- ordered KCl0.5Br0.5 (#123): r²SCANh calculated direct band gap 6.020 eV
- Cd4BeS5 (I-4m2): CAM-B3LYP calculated direct band gap 5.030 eV
- LiSeAsS (#8), -0.5% biaxial strain in the (100) plane: MN12-SX calculated direct band gap 1.006 eV, 50th-percentile optical transition energy 1.651 eV
- AgRhS2 (#156): SCAN calculated direct band gap 1.180 eV
- CdZn3S2Se2 (Cmm2), on the lattice of PbZn3S2Se2: SOGGA11-X calculated direct band gap 3.503 eV
- Ga2Si2Se7 (#12): GW (G0W0 from HSE06) calculated direct band gap 1.329 eV
- HgSb2SeSCl2 (#8), +1% biaxial strain in the (100) plane: PBEsol+D3 calculated direct band gap 1.198 eV
- In2GaAlP4 (P3m1), at 8 GPa: HSE06 calculated direct band gap 1.774 eV
- karrooite (magnesium dititanate) (#63), -1.6% biaxial strain in the (010) plane: TASK calculated direct band gap 3.689 eV; vs experimental value: unstrained MgTi2O5 (Cmcm): band gap 3.6 eV (298 K)
- Ga2Al2B3As7 (#119): HSE06 calculated direct band gap 1.349 eV
- Ge2H4O2SSe (Pc), at 1 GPa: HSE06+D3 calculated direct band gap 3.772 eV, hole effective mass m_h* harmonically averaged over directions 1.000 m₀
- ordered Cd0.5Zn0.5S0.75Se0.25 (#35), +1.2% uniaxial strain along [010]: BEEF-vdW calculated direct band gap 1.118 eV
- GaSCl (#160), on the lattice of AlSCl: M06-HF calculated direct band gap 9.817 eV
- silver tetraiodomercurate (Ag2HgI4) (#111): r²SCAN+D3(BJ)-ATM calculated direct band gap 1.413 eV; vs experimental value: Ag2HgI4 (I-4): band gap 2.45 eV (nanostructure, diffuse reflectance)
- C2Cl4N3P (#63), -2% uniaxial strain along [001]: DD-r²SCANH calculated direct band gap 6.896 eV
- magnesium metasilicate ilmenite: HSE06 calculated direct band gap 8.309 eV, 50th-percentile optical transition energy 15.62 eV; vs experimental value: MgSiO3 (enstatite, Pbca): band gap 8.8 eV (300 K, normal-incidence specular reflectance)
- Rb2PdOSe (#44): HSE06 calculated direct band gap 2.798 eV
- Sr2Sc2O5 (P4/mmm), -3% uniaxial strain along [100], other dimensions held: HSE06 calculated direct band gap 3.548 eV, strain energy per atom 7.533 meV atom⁻¹, uniaxial stress (tension positive) -5.144 GPa
- SiSe2 (Ibam): DD-PBE0 calculated direct band gap 3.812 eV
- ordered Sn0.25Ge0.125Si0.625 (#111), +1.5% uniaxial strain along [110]: r2SCAN calculated direct band gap 0.423 eV
- TeP2O6F2 (#147), nanosheet, 1 layer: r²SCAN+D3(BJ) calculated direct band gap 4.545 eV
- COS (R3m): HSE06+D3 calculated direct band gap 6.374 eV
- Ba2PbGe2O7 (I4/mmm), at 10 GPa: rSCAN calculated direct band gap 2.822 eV
- B1 cadmium sulfide, +1% uniaxial strain along [110]: QSGW calculated direct band gap 2.914 eV; vs experimental value: unstrained CdS (P63mc): band gap 2.42 eV (bulk)
- GeBi2Te4 (#166), -1.5% uniaxial strain along [0001]: DD-PBE0+SOC (remark: doubtful: the gap is so narrow that the bands may be crossed or inverted) calculated direct band gap 0.099 eV; vs experimental value: unstrained GeBi2Te4 (R-3m): band gap 0.18 eV
- SrThCl6 (#148), +2.25% shear strain between [11-20] and [0001]: RS-DDH (remark: doubtful: the k-points may have missed a band edge, or a crossing of bands) calculated direct band gap 8.272 eV
- K2NiF4-type calcium orthogermanate (#139), -0.75% biaxial strain in the (100) plane: r2SCAN calculated direct band gap 4.552 eV
- Y2PtAs2, (11-20) thin film, about 8 Å thick (on the ordered crystal's own axes), with Pd for the outermost Pt: PBEsol (remark: doubtful: the gap is so narrow that the bands may be crossed or inverted) calculated direct band gap 0.060 eV
- Fr2ScInCl6 (#225): MS0 calculated direct band gap 3.398 eV
- C12H12N2Te2 (#2), at 8 GPa: HSE06+D3(BJ) calculated direct band gap 1.738 eV, hole effective mass m_h* harmonically averaged over directions 0.725 m₀
- InSbSe2 (#12): HSE06 calculated direct band gap 0.893 eV
- cubic mercury telluride (#216), -3% biaxial strain in the (110) plane, other dimensions held: B1WC (remark: doubtful: the k-mesh, or the interpolation on it, may be too coarse) calculated direct band gap 0.346 eV; vs experimental value: unstrained HgTe (zincblende, F-43m): band gap 0.0 eV (298 K, zero-gap, direct)